r2SCAN run on strontium aluminosilicate (SrAl₂Si₂O₈) (C2/c, #15) finished: shear modulus = 31.6 GPa, Young's modulus = 85.1 GPa, Poisson ratio = 0.34, density = 3.07 g/cm³, hydrostatic bulk modulus = 91.2 GPa, universal anisotropy index = 2.9; vs experimental value: density 3.08 g/cm³ (monocelsian), bulk modulus 84 GPa (monoclinic feldspar, single crystal, single-crystal XRD in diamond-anvil cell)
r2SCAN run on Zr2NiGa3 (Cm) finished: states at the Fermi level = 0.46 per eV per atom
MACE-MPA-0 (machine-learned potential) run on ordered Sc₀.₂₅Ga₀.₅Al₀.₂₅N (I4̄, #82) finished: lowest optical phonon at the zone centre (negative if imaginary) = 189.2 cm⁻¹
r2SCAN run on HoCuSi (P6₃/mmc, #194) finished: reflectance (450 nm) = 31 %, reflectance (550 nm) = 52 %, reflectance (633 nm) = 63 %, reflectance (650 nm) = 62 %
r2SCAN run on Mg₂InSbO₆ (R3, #146), at 600 K finished: frequency below which heat is carried (50%) = 72 cm-1, frequency below which heat is carried (90%) = 144 cm-1
r2SCAN run on LaMgAuAl₂ (Imm2, #44) finished: resistivity times mean free path along worst axis = 17.3 ×10⁻¹⁶ Ω m²
PBEsol+DMFT run on Hf3MoSe5Te3 (P3m1) finished: largest lasting moment of a d shell in the paramagnet = 0.564 μB, largest instantaneous moment of a d shell = 1.992 μB, mass enhancement of the quasiparticles = 1.216
r2SCAN+rVV10 run on I4/mcm Mo5Si3(100) on Fm-3m Cu(100), fit 3 finished: work of separation = 3.73 J/m², shortest distance across = 2.29 Å, contact potential = -0.107 eV
r2SCAN run on MgAu₃Zn₂ (Cmmm, #65) finished: mean Bader basin volume (Mg) = 5.5 Å³, mean Bader basin volume (Au) = 22.7 Å³, mean Bader basin volume (Zn) = 11.7 Å³
r2SCAN+rVV10 run on SrNiC (P4/nmm, #129) finished: mean Bader basin volume (Sr) = 24.7 Å³, mean Bader basin volume (Ni) = 9.9 Å³, mean Bader basin volume (C) = 15.4 Å³
r2SCAN run on ordered CaAuIn₁.₅Al₀.₅ (Cm, #8) finished: electrons per atom (filled shells, Al 3p) = 2.5, band centre from the Fermi level (filled shells, Al 3p) = -3.07 eV
r2SCAN+U and HSE06 run on calcium manganite (CaMnO₃) (Pnma, #62) finished: highest polar longitudinal frequency = 785 cm-1
PET-OMat-S (machine-learned potential) run on Pb₄CdSe₂Te₃ (R3m, #160) finished: bulk modulus = 42 GPa
r2SCAN with hybrid band edges run on amorphous B0.9P0.1O1.6 on Ge7Sn (remark: a learned potential made the glass; this method failed its lab check) finished: electron barrier = 4.741 eV, hole barrier = 5.752 eV
HSE06 run on BaCuSi2P3 (P21/m), Cu vacancy finished: transition level above valence band (0/-1) = 0.03 eV, transition level below conduction band (0/-1) = 1.10 eV
r2SCAN+DMFT at 600 K run on MnFe₄N₅ (R3m, #160) finished: magnetic ions' share of the states at the poorer edge of the gap by DMFT, taken as 0 if there is no gap or a wide band sets it = 0.00 %